Computed values

Within DFT (r2SCAN), La2O6PdZn [P21/c, #14] is found to have a mean atomic volume of 12.5 Å³/atom.
Hf0.58Y0.33Si0.09O1.289N0.364 glass was studied in r²SCAN+rVV10 (remark: a learned potential made the glass), where its mean Born effective charge (BEC) on hafnium atoms equals 4.72 e, its mean Born effective charge (BEC) on nitrogen atoms equals -2.99 e, its mean Born effective charge (BEC) on oxygen atoms equals -2.50 e, its mean Born effective charge (BEC) on silicon atoms equals 3.22 e and its mean Born effective charge (BEC) on yttrium atoms equals 3.89 e.
Within DFT (r2SCAN), In2IrSr6 [P21/c, #14] is found to have an E_f of -0.32 eV/atom.
Within DFT (r2SCAN), Ag2MgZn3 [Fmmm, #69] is found to have a Zn–Zn nearest-neighbor distance of 2.49 angstrom, a first-neighbor distance r(Mg–Zn) of 2.64 angstrom and an Ag–Ag nearest-neighbor distance of 2.75 angstrom.
GeN3P [P21, #4] was studied in DFT (r2SCAN) (remark: signs depend on the cell's orientation), where its d34 equals 6.8 pC/N and its d36 equals 1.3 pC/N.
In5La4S13 [Pbam, #55] was studied in DFT (r2SCAN), where its calculated energy gap equals 0.00 eV.
Experiment gives Mn2Nb (P63/mmc) a formation enthalpy of -45.04 kJ/mol (C14 Laves, MgZn2-type, 298 K, drop isoperibolic calorimetry in Ni bath). Within BEEF-vdW, with its ensemble's spread, Mn2Nb Laves phase is found to have an E_f of -0.15 eV/atom.
LaP2S7Tl2 [C2/m, #12] was studied in hybrid DFT (HSE06), where its optical permittivity ε_opt equals 5.40, its optical index n equals 2.32, its optical birefringence equals 0.124, its reflectance in the transparent region below the gap equals 0.159 and its optical polarizability equals 42.8 Å³ per formula unit.
Within rev-vdW-DF2, Mo3S6Te2Ti [P3m1, #156] is found to have a mean atomic volume of 19.8 Å³/atom.
Cs2PbCl5Br [I4mm] was studied in PET-OMat-S+D3(BJ) (machine-learned potential), where its GH equals 5.57 GPa, its VRH Young's modulus equals 14.33 GPa, its elastic stiffness constant C11 equals 19.83 GPa, its elastic stiffness constant C12 equals 5.51 GPa, its elastic stiffness constant C13 equals 8.83 GPa and its elastic stiffness constant C33 equals 15.13 GPa.
CsHgIBr2 [P21/m] was studied in hybrid DFT (HSE06), where its calculated energy gap equals 3.17 eV.
Within hybrid DFT (HSE06), AsNdORu [P4/nmm, #129] is found to have an intrinsic electrical conductivity in the a direction divided by the relaxation time at 300 K of 230 ×10¹⁸ per Ω m s, an intrinsic electrical conductivity in the a direction divided by the relaxation time at 600 K of 230 ×10¹⁸ per Ω m s, an intrinsic electrical conductivity in the a direction divided by the relaxation time at 900 K of 220 ×10¹⁸ per Ω m s, an intrinsic σ/τ along c at 300 K of 2.1 ×10¹⁸ per Ω m s, an intrinsic σ/τ along c at 600 K of 2.2 ×10¹⁸ per Ω m s and an intrinsic σ/τ along c at 900 K of 2.4 ×10¹⁸ per Ω m s.
Within r²SCAN+U+rVV10, O3SiZr [R-3, #148] is found to have an E_f of -2.82 eV/atom.
Within DFT (r2SCAN), Pt2YZn9 [I41/amd, #141] is found to have a Fermi-level density of states g(EF) in the presence of SOC of 0.42 per eV per atom and a cohesion energy calculated with SO coupling of 2.74 eV/atom.
Within hybrid DFT (HSE06), the (100) surface plane of β-tantalum oxide nitride [P21/c, #14] (O-terminated, with Ta beneath, from the bulk band edges) is found to have a surface IP of 7.90 eV.
Within DFT (r2SCAN), Hf3PtCu2 [P-3m1] is found to have a real part of the dielectric constant at a wavelength of 633 nm of -5.0 and a dielectric loss factor ε″ at 633 nm wavelength of 14.
La6Zn2In [Immm] was studied in DFT (r2SCAN), where its plasma frequency equals 1.81 eV, its Fermi-surface rms average of vF equals 1.90 ×10⁵ m/s, its ρλ equals 30.7 ×10⁻¹⁶ Ω m², its minimum plasma energy ħω_p equals 1.67 eV, its largest intraband plasma frequency equals 1.95 eV and its product of resistivity and electron mean free path along the most favourable axis equals 26.6 ×10⁻¹⁶ Ω m².
InLaOY2 [P4/mmm, #123] was studied in DFT (r2SCAN), where its E_f equals -1.54 eV/atom.
FeSO3·3H2O [P21/c, #14] was studied in hybrid DFT (HSE06), where its calculated min. direct gap equals 4.21 eV.
Experiment gives BaTiS3 (P63/mmc) a bulk modulus of 55.4 GPa (powder, synchrotron XRD in a diamond anvil cell). barium titanium trisulfide [Cc, #9] was studied in DFT (r2SCAN), where its incompressibility equals 40 GPa.
Fe2La2O7 [Fd-3m, #227] was studied in r²SCAN+U, where its unscreened Drude plasma frequency ħω_p equals 2.20 eV, its lowest plasmon excitation energy equals 12.86 eV, its total solar absorptance of an opaque surface equals 73 %, its visible light transmittance of a 10 nm film equals 70 % and its avg. Im ε_inter for λ from 800 to 2500 nm equals 7.9.
Within DFT (r2SCAN), trizinc diarsenate [P21/c, #14] is found to have an average QTAIM atomic volume of Zn of 10.0 Å³, an average QTAIM atomic volume of As of 7.8 Å³ and an average QTAIM atomic volume of O of 15.4 Å³.
Within DFT (r2SCAN), MgNiGa2 [Cmcm] is found to have an unscreened Drude plasma frequency ħω_p of 6.01 eV, a lowest unscreened intraband plasma energy over electric-field directions of 4.58 eV, a lowest plasmon excitation energy of 14.58 eV, a total solar absorptance of an opaque surface of 35 %, a visible light transmittance of a 10 nm film of 24 % and a spectral width of the hyperbolic regime of 0.00 eV.
Within DD-RSH-CAM, S3Se3Sn2Zr [P3m1, #156] is found to have a calculated widest band gap in the vicinity of the Fermi level of 1.287 eV and a calculated E_LUMO − E_HOMO of 1.287 eV.